Co2FeGa (Fm-3m) was studied in DFT (r2SCAN), where its net magnetization equals 1.29 μB per atom. As measured, it has a net moment of 1.26 μB/atom.
Within DFT (r2SCAN), YPd2Pt (P42/mmc) is found to have a net magnetization of 0.00 μB per atom.
Li3(CN2)(OCN) (P3m1) was studied in DFT (r2SCAN), where its net magnetization equals 0.00 μB per atom.
Within DFT-PBEsol, stannous chlorofluoride (SnClF) (P4/nmm) is found to have a net magnetization of 0.00 μB per atom.
ReNi2In (Fm-3m) was studied in DFT (r2SCAN), where its net magnetization equals 0.48 μB per atom.
Within DFT-PBE, Sr2MgBi2 (Ibam) is found to have a net magnetization of 0.00 μB per atom.
CuCdVO4 (Cmcm) was studied in DFT (r2SCAN), where its net magnetization equals 0.00 μB per atom.
KBi3O4Cl2 (Amm2) was studied in hybrid DFT (HSE06), where its net magnetization equals 0.00 μB per atom.
TiFeCoSn (P4/nmm) was studied in DFT (r2SCAN), where its net magnetization equals 0.03 μB per atom.
Within DFT-PBE, NiPd8As (C2/m) is found to have a net magnetization of 0.00 μB per atom.
Within DFT (r2SCAN), Na2PdC2 (P-3m1) is found to have a net magnetization of 0.00 μB per atom.
Rb2CrCl4F2 (I4/mmm) was studied in r²SCAN+rVV10, where its net magnetization equals 0.00 μB per atom.
Ag2TcI6 (R-3) was studied in r²SCAN+rVV10, where its net magnetization equals 0.00 μB per atom.
Within r²SCAN+rVV10, Rb2LiTl2Cl5 (P4/m) is found to have a net magnetization of 0.00 μB per atom.
Within hybrid DFT (HSE06), SrH2 (P42/mnm) is found to have a net magnetization of 0.00 μB per atom.
Ag3CoF6 (C2/m) was studied in r²SCAN+U, where its net magnetization equals 0.00 μB per atom.